Calculations on Y₃Cu₃Zn in C2/m with r²SCAN yield an Y 4d partial density of states at the Fermi level per eV per Y atom of 1.27, a Cu 3d partial density of states at the Fermi level per eV per Cu atom of 0.092 and a Zn 3d partial density of states at the Fermi level per eV per Zn atom of 0.011.
Calculations on Sr2PdCuSb2 in P-6m2 with r2SCAN+rVV10 yield an energy width ΔE of the hyperbolic window of 0.45 eV and an average interband ε₂ between 800 and 2500 nm of 7.4.
With r²SCAN, we obtain for SRO (SrRuO₃) in R3̄c a strontium electric field gradient (Vzz) of 2.90 ×10²¹ V/m², an electric field gradient asymmetry η at the strontium nucleus of 0.00, a Sr NQCC (absolute value) of 21.4 MHz, a highest Sr NQR frequency of 3.57 MHz, a ruthenium electric field gradient (Vzz) of -0.88 ×10²¹ V/m² and an electric field gradient asymmetry η at the ruthenium nucleus of 0.00.
Calculations on Sc₂HfRu₂ in P3̄m1 with r²SCAN yield a formation enthalpy of -0.44 eV atom⁻¹.
Calculations on BHSe in P63mc with HSE06+D3 yield a calculated energy band gap of 4.06 eV.
Calculations on lithium aluminum selenide (LiAlSe₂) in I4̄2d with GGA-PBEsol yield a formation enthalpy of -1.05 eV atom⁻¹.
With r²SCAN, we obtain for CaRu2O6 in P-31m (at 600 K) a lattice thermal conductivity κL in the a direction of 5.0 W/m·K, a phonon thermal conductivity along b of 5.0 W/m·K and a κph ∥ c of 2.3 W/m·K.
With r2SCAN + spin-orbit coupling, we obtain for n-type carriers in Pt₅InAs in P4/mmm (remark: The undoped crystal's own electrons and holes change the coefficient by 10 μV/K or more up to 10²¹ per cm³ at 300 K, up to 10²¹ at 600 K and up to 10²¹ at 900 K, and the second set's often at heavier doping and lower temperature too. Those values hang on the overlap, and on giving electrons and holes the same relaxation time. r2SCAN can close a real gap. HSE06 gives these bands no gap) a Seebeck coefficient α for a doping density of 1e+18/cm³ at 300 K of -3 uV/K, a Seebeck coefficient α for a doping density of 1e+19/cm³ at 300 K of -3 uV/K, a Seebeck coefficient α for a doping density of 1e+20/cm³ at 300 K of -3 uV/K and a Seebeck coefficient α for a doping density of 1e+21/cm³ at 300 K of -8 uV/K.
Calculations on cubic LaBi(100) on top of cubic ScPtSb(110) with r2SCAN+rVV10 with HSE06 band edges (remark: this method failed a lab check: a barrier's change between two metals on one substrate) yield an Ec − EF at the interface of 0.871 eV and an EF − Ev at the interface of -0.0937 eV.
Calculations on Sc2Ru2Si2C in C2/m with r²SCAN yield a Sc 3d partial density of states at the Fermi level per eV per Sc atom of 0.71, a Ru 4d partial density of states at the Fermi level per eV per Ru atom of 0.57, a Si 3p partial density of states at the Fermi level per eV per Si atom of 0.27 and a C 2p partial density of states at the Fermi level per eV per C atom of 0.15.
Calculations on Zr(PO₄)F in C2/c with r²SCAN yield a highest LO frequency of the IR-active modes of 1211 cm^-1.
With r²SCAN, we obtain for CaFeOSe in P21 a largest on-site spin moment of 3.386 μB. In experiments on CaFeOSe (Cmc21), the ordered moment is 3.52 μB (for Fe, 5 K, powder neutron diffraction).
With r²SCAN, we obtain for CaAsP in C2 (at 300 K) an intragranular κ_lat along the a axis (grain size 100 nm) of 3.3 W/m·K, a κL along b in a single 100 nm grain of 2.1 W/m·K and a lattice thermal conductivity κL of an individual 100 nm crystallite along the c axis of 2.9 W/m·K.
Calculations on CsThS₃ in C2/m with r2SCAN+rVV10 shifted to the HSE06 gap yield a calculated absorption edge offset above Eg of 0.64 eV, a lowest photon energy with direct absorption coefficient α_dir ≥ 10 μm⁻¹ of 4.11 eV, a direct optical absorption coefficient α at λ = 589 nm of 0.00 per μm and an ideal solar cell efficiency for a 0.5 μm thick absorber with direct absorption only of 2.0 %.
With HSE06 + spin-orbit coupling, we obtain for n-type carriers in hexagonal lanthanum bromide in P6₃/m a (PF/τ)_max (300 K) of 4.0 ×10¹⁰ W/(m K² s) and a (PF/τ)_max (900 K) of 20 ×10¹⁰ W/(m K² s).
Calculations on R-3c Ga2O3(10-11) on P2/c MgWO4(010) with r2SCAN+rVV10 with HSE06 band edges yield a VBO (Ga₂O₃ relative to MgWO₄) of -0.03 eV and a CBO (Ga₂O₃ relative to MgWO₄) of -0.21 eV.
Calculations on potassium hexafluoroosmate(V) (KOsF₆) in R3̄ with SevenNet-0 (machine-learned potential) yield a lowest zone-center optical phonon frequency (negative if imaginary) of 62.75 cm^-1.
Calculations on CsLaSiSe₄ in P2₁ with r2SCAN+rVV10 yield a formation enthalpy of -1.54 eV atom⁻¹.
Calculations on P4/nmm BaZrN2(001) on P63/mmc InGaO3(11-20) with r2SCAN+rVV10 yield a work of separation (WoS) of 2.16 J/m², a minimum interfacial distance of 2.14 Å and an interface dipole potential step ΔV of -3.48 eV.
Calculations on Li₄Ba₃Bi₄ in Immm with r2SCAN+rVV10 yield a mean E_vac for a set of vacancies of 1.18 eV.
Calculations on Ag3NpI8 in R-3m with r2SCAN+rVV10 yield an Ag 4d orbital occupancy per atom of 9.8, a centroid of the occupied Ag 4d PDOS (EF = 0) of -3.18 eV, a Np 6d orbital occupancy per atom of 2.3, a Np 5f orbital occupancy per atom of 4.0, a centroid of the occupied Np 5f PDOS (EF = 0) of -1.35 eV and an I 5p orbital occupancy per atom of 5.2.
Calculations on Sc₈Ru₂Zn in Imm2 with r²SCAN yield an interband contribution to ε2 at 3 eV of 17 and an interband contribution to ε2 at 5 eV of 6.7.
Calculations on the Ga(010)/MoSi₂(001) (molybdenum disilicide structure) interface with r2SCAN+rVV10 yield an interfacial cleavage energy of 2.24 J/m², an effective work of adhesion min(W_sep, 2γ_metal) of 2.24 J/m² and an interfacial spacing d of 1.96 Å.
Calculations on WMnB in Pmma with r²SCAN yield a volume dependence of the magnetic moment, ∂ln m/∂ln V of 3.42 and a B of 272 GPa.
Calculations on Li₂MnAsO₆ in C2 with r2SCAN+U yield a m(Mn) of 2.45 μB.
Calculations on Ca₂PtSn₃ in Cm with r²SCAN yield a bare intraband plasma frequency ħω_p of 3.11 eV, a smallest eigenvalue of the unscreened plasma frequency tensor of 2.61 eV, a lowest volume plasmon energy Ep of 12.84 eV, a solar absorptivity of the opaque material of 44 %, a daylight transmission at 10 nm thickness of 21 % and an energy width ΔE of the hyperbolic window of 0.00 eV.
Calculations on ErPdSb in F-43m with r²SCAN (remark: without LO-TO splitting) yield a highest Γ-point phonon frequency of 150 cm^-1.
Calculations on Tl(IO3)3 in R-3 with r2SCAN+rVV10 shifted to the HSE06 gap yield an ordinary index no at 589 nm (E ⊥ c) of 2.22 and a nc(589 nm) of 2.10.
Calculations on ordered Mg₀.₅Zn₀.₅Se in Pna2₁ with r2SCAN+rVV10 yield a phonon free energy at 50 K of 31 meV atom⁻¹, a phonon free energy at 100 K of 27 meV atom⁻¹, a phonon free energy at 200 K of 7 meV atom⁻¹, a phonon free energy at 298 K of -23 meV atom⁻¹, a phonon free energy at 600 K of -160 meV atom⁻¹ and a phonon free energy at 1000 K of -400 meV atom⁻¹.
Calculations on SnCd₄Se₅ in I4̄ with PET-OMAD-S (machine-learned potential) yield a lowest zone-center optical phonon frequency (negative if imaginary) of 40.93 cm^-1.
Calculations on n-type carriers in ordered Sn₀.₅Ge₀.₅Te in Pm with HSE06 + spin-orbit coupling yield a (PF/τ)_max (600 K) of 57 ×10¹⁰ W/(m K² s) and a (PF/τ)_max (900 K) of 120 ×10¹⁰ W/(m K² s).
Calculations on RbPt₂S₃ in R3̄m with r2SCAN + spin-orbit coupling (remark: The undoped crystal's own electrons and holes change the coefficient by 10 μV/K or more up to 10¹⁸ per cm³ at 900 K, and the second set's often at heavier doping and lower temperature too. Those values hang on the gap, and on giving electrons and holes the same relaxation time. r2SCAN usually makes a gap too narrow. HSE06 gives these bands a gap of 2.07 eV) yield a σ/τ at zero doping and T = 900 K of 0.0055 ×10¹⁸ per Ω m s.